Compound	Space group	Method	Remark	Result	measured
KZnSbBr2Cl4	No. 5	DFT-HSE06	-	mass density 3.083 g/cm³; average distance from each atom to its closest neighbor 2.616 angstrom; unit-cell edge length a 6.896 angstrom; lattice parameter b 11.66 angstrom; lattice constant c 7.086 angstrom; β (conventional cell) 93.52 degrees	-
Hg(IO3)2	P3	r2SCAN+rVV10	-	mass density 6.94 g/cm³; formation energy with respect to competing phases 18 meV atom⁻¹; E_coh per atom 2.69 eV/atom	-
InAsSe	No. 62	r2SCAN+rVV10	-	mass density 5.56 g/cm³; formation energy with respect to competing phases 41 meV atom⁻¹; E_coh per atom 3.22 eV/atom	-
Sc3FeAl3Ge2	No. 189	DFT-r2SCAN	-	mass density 4.53 g/cm³; formation energy with respect to competing phases -27 meV atom⁻¹; E_coh per atom 4.61 eV/atom; total DOS at the Fermi energy 0.16 per eV per atom	-
Sr2GaSbO6	No. 87	DFT-r2SCAN	-	mass density 6.30 g/cm³; formation energy with respect to competing phases -13 meV atom⁻¹; E_coh per atom 5.07 eV/atom	density = 6.22 g/cm³ (tetragonal)
Ca2RhHfO6	No. 14	DFT-r2SCAN	-	mass density 6.34 g/cm³	-
Mn2CoSb	No. 129	DFT-r2SCAN	-	mass density 8.22 g/cm³; formation energy with respect to competing phases 142 meV atom⁻¹; E_coh per atom 3.49 eV/atom; total DOS at the Fermi energy 0.48 per eV per atom	-
Sc2HfN3	P-3m1	DFT-r2SCAN	-	mass density 7.52 g/cm³; formation energy with respect to competing phases 13 meV atom⁻¹; E_coh per atom 6.96 eV/atom; total DOS at the Fermi energy 0.17 per eV per atom	-
ordered Hf2.5Zr0.5C	No. 12	DFT-r2SCAN	-	mass density 11.36 g/cm³; average distance from each atom to its closest neighbor 2.262 angstrom; unit-cell edge length a 5.624 angstrom; lattice parameter b 9.802 angstrom; lattice constant c 5.624 angstrom; β (conventional cell) 108.1 degrees	-
Ag2NiSnO4	No. 10	r2SCAN+U	-	mass density 7.18 g/cm³; formation energy with respect to competing phases -34 meV atom⁻¹	-
Ti3B16O6N16	No. 147	DFT-r2SCAN	-	mass density 2.58 g/cm³; formation energy with respect to competing phases 43 meV atom⁻¹; E_coh per atom 6.79 eV/atom	-
Cd2Nb2O7 (cadmium pyroniobate)	No. 46	DFT-r2SCAN	-	mass density 6.16 g/cm³	Cd2Nb2O7 (cubic, Fd-3m): density = 6.28 g/cm³ (298 K)
K2ZnZrSe3S	No. 8	r2SCAN+rVV10	-	mass density 4.12 g/cm³; formation energy with respect to competing phases 17 meV atom⁻¹; E_coh per atom 4.01 eV/atom	-
LaPdIn2	No. 63	DFT-r2SCAN	-	mass density 8.273 g/cm³; average distance from each atom to its closest neighbor 2.873 angstrom; unit-cell edge length a 4.681 angstrom; lattice parameter b 10.80 angstrom; lattice constant c 7.545 angstrom; average distance between Pd and its 9 nearest neighbours 2.977 angstrom	a = 4.638, b = 10.743, c = 7.464 Å (diffraction, on the paper's own axes)
amorphous Ge36P7Se51S6	-	r2SCAN+rVV10	a learned potential made the glass	ρ 4.20 g/cm³	-
NbTe5	No. 63	r2SCAN+rVV10	-	mass density 6.27 g/cm³	-
Nb2GeSTe	P3m1	r2SCAN+D3(BJ)	-	mass density 6.494 g/cm³; average distance from each atom to its closest neighbor 2.592 angstrom; unit-cell edge length a 3.636 angstrom; lattice constant c 9.337 angstrom; ⟨d_NN⟩ (Ge site, 6-fold coordination) 2.555 angstrom	-
L12 Cu3Ag	No. 221	r2SCAN+rVV10	-	mass density 9.72 g/cm³; formation energy with respect to competing phases 101 meV atom⁻¹; E_coh per atom 3.79 eV/atom; total DOS at the Fermi energy 0.28 per eV per atom	-
A15 Mo3Ge	-	DFT-r2SCAN	-	mass density 9.96 g/cm³; formation energy with respect to competing phases -85 meV atom⁻¹; E_coh per atom 5.35 eV/atom; total DOS at the Fermi energy 0.46 per eV per atom	density = 9.7 g/cm³ (cubic)
AgMnBi	P4/nmm	DFT-PBEsol	-	mass density 9.193 g/cm³; average distance from each atom to its closest neighbor 2.813 angstrom; unit-cell edge length a 4.156 angstrom; lattice constant c 7.777 angstrom; ⟨d_NN⟩ (Ag site, 10-fold coordination) 3.131 angstrom	-
pyrite-type CdS2	No. 205	r2SCAN+rVV10	-	mass density 4.66 g/cm³; formation energy with respect to competing phases 20 meV atom⁻¹; E_coh per atom 3.00 eV/atom	-
ZrTiSi	No. 69	DFT-r2SCAN	-	mass density 5.33 g/cm³; formation energy with respect to competing phases 121 meV atom⁻¹; E_coh per atom 5.73 eV/atom; total DOS at the Fermi energy 0.53 per eV per atom	-
LaHTeS	No. 6	DFT-PBEsol	-	mass density 4.960 g/cm³; average distance from each atom to its closest neighbor 2.133 angstrom; unit-cell edge length a 6.061 angstrom; lattice parameter b 4.504 angstrom; lattice constant c 7.348 angstrom; β (conventional cell) 90.64 degrees	-
amorphous Si68Ca25Zr7 oxynitride with 5% N	-	r2SCAN+rVV10	a learned potential made the glass	ρ 2.773 g/cm³; Young's modulus 68.979 GPa; cation coordination number (mean) 4.554; avg. bond length 1.910 angstrom; formation energy -3.004 eV/atom	-